Calculated properties

Formula, Symmetry, System, Functional, Result, measured
YAlC, Cmcm, -, r2SCAN+rVV10, "spin polarisation of the current, negative for the minority spin 0.0 %; root-mean-square Fermi velocity 7.03 10⁵ m/s; lowest plasma frequency of any direction 2.36 eV; resistivity times mean free path 25.7 10⁻¹⁶ Ω m²; resistivity times mean free path, along the best axis 17.4 10⁻¹⁶ Ω m²; resistivity times mean free path, along the worst axis 53.3 10⁻¹⁶ Ω m²", -
t-barium tin tetrafluoride, -, -, DFT-HSE06, calculated band gap 4.40 eV, -
Sr2AgAuP2, Pmma, -, r2SCAN+rVV10, formation energy -0.96 eV per atom, -
SrPt2B2C, I4/mmm, -, DFT-r2SCAN, density 10.52 g/cm³; energy above competing phases 37 meV/atom; cohesive energy 6.09 eV/atom; states at Fermi level 0.13 per eV per atom, -
γ-TiCu, -, -, DFT-r2SCAN, volume 14.1 Å³ per atom, volume 14.22 Å³/atom (diffraction)
PbNbS2, P-6m2, -, linear response in r2SCAN, electron-phonon coupling λ in r2SCAN 0.36, -
Sc4Fe2AlSi3, Cm, -, DFT-r2SCAN, volume 17.0 Å³ per atom, -
Na3LuF6, Cm, -, DFT-HSE06, calculated least direct gap 8.64 eV, -
Rb2MnBrCl4, P4/mmm, -, r2SCAN+U+rVV10, density 2.96 g/cm³; energy above competing phases 66 meV/atom, -
chalcopyrite CuBS2, -, -, DFT-r2SCAN, volume 14.1 Å³ per atom, -
MoMnRh2, P4/mmm, "double counting: fixed, kelvin: 600", PBEsol+DMFT at 600 K with a fixed double counting, "magnetic ions' share of the states at the poorer edge of the gap by DMFT, taken as 0 if there is no gap or a wide band sets it 0.0 %", -
Sr2NbMoO6, P21/c, -, DFT-r2SCAN, largest atomic moment 1.40 μB; magnetisation 0.00 T, -